Calculated properties

- otavite (cadmium carbonate): GGA-PBEsol volume 11.5 Å³ per atom [experiment: volume = 11.39 Å³/atom (diffraction)]
- monoclinic ScTa5 in No. 8, at 1 GPa: PET-OMAD-S (machine-learned potential) volume 18.2 Å³ per atom
- monoclinic Tl3Br7Cl in No. 8: r2SCAN+rVV10 volume 32.1 Å³ per atom
- Ca3MgZn3 in Imm2: HSE volume 26.9 Å³ per atom
- tetragonal NaMg4SbBi2 in No. 123: r²SCAN volume 30.4 Å³ per atom
- monoclinic C10H8N2 in No. 14, at 1.5 GPa: PET-MAD-S 1.6+D3(BJ) (machine-learned potential) volume 9.1 Å³ per atom [experiment: C10H8N2 (P21/c) at ambient pressure: volume = 10.67 Å³/atom (100 K, diffraction)]
- orthorhombic AuBi in No. 70: GGA-PBEsol volume 24.1 Å³ per atom
- tetragonal Zr12AgZn3 in No. 123: r²SCAN volume 20.7 Å³ per atom
- HfPd5Si in P4/mmm: r²SCAN volume 15.5 Å³ per atom
- trigonal Ba3PaRu2O9 in No. 164: r²SCAN volume 14.2 Å³ per atom
- triclinic C17H18O3S in No. 2: r2SCAN+rVV10 volume 9.0 Å³ per atom
- rhombohedral HgCdSeS in No. 160: r2SCAN+rVV10 volume 27.0 Å³ per atom
- tetragonal Hf2AlBi3 in No. 115: r²SCAN volume 24.1 Å³ per atom
- MgSc8S4 in I4/m: r²SCAN volume 21.0 Å³ per atom
- tetragonal La2Pt4Sn3Sb in No. 115: r²SCAN volume 22.9 Å³ per atom
- tetragonal Ba2ZrTiN4 in No. 99: HSE volume 16.9 Å³ per atom
- Mg4HgSiB4 in P-6m2: r²SCAN volume 13.4 Å³ per atom
- Cs2RbAsF6 in Fm-3m, -1.2% biaxial strain in the (110) plane: MACE-MPA-0 (machine-learned potential) volume 21.8 Å³ per atom
- monoclinic Li3Al2GaO6 in No. 8: MACE-MPA-0 (machine-learned potential) volume 10.7 Å³ per atom
- orthorhombic TmNiGe2 in No. 63: r²SCAN volume 17.1 Å³ per atom
- Fe9Al2Ga in C2/m, Immm order: GGA-PBEsol volume 11.4 Å³ per atom
- cubic BYNO in No. 225, +0.5% axial strain in the [111] direction: GGA-PBEsol volume 14.9 Å³ per atom [experiment: unstrained Ba2YNbO6 (Fm-3m): volume = 14.99 Å³/atom (diffraction)]
- AuGe4Te5 in I4/mmm: r2SCAN+rVV10 volume 25.3 Å³ per atom
- tetragonal CaZrIr2 in No. 123, ε_biax = -4.5% in the (001) plane: GGA-PBEsol volume 17.5 Å³ per atom